Computed values

According to PBEsol with the coupling to phonons, LaSn2 (space group Cmmm) has a Sommerfeld constant γ of 5.92 mJ/(mol K²). According to a learned potential, Reuss's bound at 300 K, on a structure that the potential relaxed and DFT didn't, Ga3Ni3Si4 (space group Im-3m) has a MLIP-predicted bulk modulus (Reuss average) at 300 K of 132.4 GPa. At the r2SCAN level, CaGaSn (space group P63/mmc) shows a crystallographic density Dx of 4.95 g/cm3, a decomposition energy (negative if stable) of -21 meV atom⁻¹, a cohesive energy Ec of 3.32 eV atom⁻¹ and a D(EF) of 0.10 per eV per atom. According to PET-MAD-S 1.6 (machine-learned potential), cubic Mg2Sn has a wavenumber of the lowest-lying optical phonon at the Brillouin zone centre (negative if imaginary) of 187.5 1/cm. At the r2SCAN level, Co2MnNb (space group Fm-3m) shows a computed band gap of 0.00 eV. According to PBE, ε-FeSi (space group P213) (remark: without LO-TO splitting) has a highest optical phonon frequency at Γ of 465 1/cm. As measured, it has a highest zone-centre phonon of 436 cm⁻¹ (cubic B20, Raman scattering). At the r2SCAN level, N2NbTa (space group Imm2) shows a net spin moment of 0.00 μ_B/atom. According to r²SCAN+rVV10, GaH7Sr2 (space group P42/m) has a net spin moment of 0.00 μ_B/atom. At the DD-r²SCANH with spin-orbit coupling level, CGeN2 (space group P2/c) shows a computed band gap of 3.26 eV. According to diffusion Monte Carlo on cohesion (with LDA's fixed nodes), AlGaO3 (space group R-3) has a diffusion Monte Carlo cohesive energy of 5.84 eV atom⁻¹. At the r²SCAN+rVV10 level, BBeCsN2 (space group Pmc21) shows an average volume per atom of 14.5 Å³/atom. According to PBEsol, thortveitite-type In2Ge2O7 (space group C2/m) (at 15 GPa) has a computed band gap of 2.44 eV. In experiments on In2Ge2O7 (C2/m) at ambient pressure, the band gap is 4.43 eV. According to GLLB-SC, MgSSeZn (space group Pmm2) has a me* of 0.22 m0. According to r²SCAN0, Ba2Cl6Ra (space group Immm) has a computed Eg^dir of 7.83 eV, a crystallographic density Dx of 3.91 g/cm3 and a decomposition energy (negative if stable) of 2 meV atom⁻¹. According to r²SCAN+rVV10, Ba2BeGe3 (space group P6/mmm) has a crystallographic density Dx of 5.46 g/cm3, a decomposition energy (negative if stable) of 19 meV atom⁻¹, a cohesive energy Ec of 3.97 eV atom⁻¹ and a D(EF) of 0.28 per eV per atom. At the r2SCAN level, the (100) surface plane of Ge2LuNi2 (space group I4/mmm) (film 4.0 angstroms in thickness) shows a surface energy of 1.48 J m⁻². At the HSE06 level, O3Pr2 (space group R-3c) shows a crystallographic density Dx of 6.38 g/cm3. Measurements on O3Pr2 (hexagonal, P-3m1) find a density of 7.07 g/cm³. According to SevenNet-0 (machine-learned potential), Ag2AuIn (space group P3m1) has a G_Hill of 9.00 GPa, a modulus of elasticity (Hill average) of 25.92 GPa, an elastic stiffness coefficient c11 of 71.99 GPa, an elastic stiffness coefficient c12 of 63.66 GPa, an elastic stiffness coefficient c13 of 73.48 GPa and an elastic stiffness coefficient c33 of 128.0 GPa. According to r²SCAN+rVV10, Bi2ILaO4 (space group P4/mmm) has a static εr of 29.9. At the MS2 level, AlAsTi (space group Fdd2) (+3.6% (001) biaxial strain) shows a density of states within about 0.2 eV of the Fermi energy of 0.362 states/eV per atom. At the PBEsol level, the (010) surface of InGa3P4 (space group Cm) (7.8 Å film) shows an average nearest-neighbor distance of 2.355 Å, a film thickness (nucleus to nucleus) of 6.607 Å and a min. internuclear distance of 2.316 Å. According to r²SCAN+U, CoMg2MnO4 (space group R3m) has a crystallographic density Dx of 4.79 g/cm3 and a decomposition energy (negative if stable) of 21 meV atom⁻¹. At the PET-MAD-S 1.6+D3(BJ) (machine-learned potential) level, a 2D sheet of MoSTe (space group Cm) (2-layer) shows a cleavage energy of 0.43 J m⁻². At the PET-OMAD-S (machine-learned potential) level, hexagonal close-packed Tc (remark: without LO-TO splitting) shows a highest optical phonon frequency at Γ of 192 1/cm. At the r²SCAN+rVV10 level, Rb2AgBi (space group Cmcm) shows a crystallographic density Dx of 5.27 g/cm3 and a cohesive energy Ec of 2.23 eV atom⁻¹. At the PBEsol level, ZB AsGa (-1.2% (001) biaxial strain) shows a speed of sound (longitudinal, polycrystalline) of 4.952 km/s, a polycrystalline transverse sound velocity of 2.846 km/s and a Debye temperature from elastic constants of 334.0 K. Experiment gives unstrained AsGa (F-43m) a longitudinal speed of sound of 5.24 km/s and a transverse speed of sound of 3.35 km/s (single crystal, 300 K, piezoelectrically active shear mode). Experiment gives unstrained AsGa (cubic, F-43m) a Debye temperature of 344 K. According to HSE03, Li2O3Si (space group Cmc21) has a computed band gap of 6.66 eV. At the r²SCAN+U level, Mn2HfMoO6 (space group R3) shows a crystallographic density Dx of 6.77 g/cm3. At the r2SCAN level, Ta2Be2B2H (space group P-6m2) shows an average volume per atom of 8.8 Å³/atom. At the r2SCAN level, Be3N3V (space group P-6m2) shows an average volume per atom of 7.2 Å³/atom. According to G₀W₀@r²SCAN, Li2MgSiO4 (space group I-42m) (start: r²SCAN) has a minimum direct G0W0 band gap (r2SCAN starting point) of 8.72 eV and an energy difference between the lowest direct and fundamental quasiparticle gaps (G₀W₀, r²SCAN starting point) of 0.41 eV. According to PET-MAD-S 1.6 (machine-learned potential), B1 FLi has an average volume per atom of 8.0 Å³/atom. In the lab, FLi (Fm-3m) shows a volume of 8.17 Å³/atom (diffraction).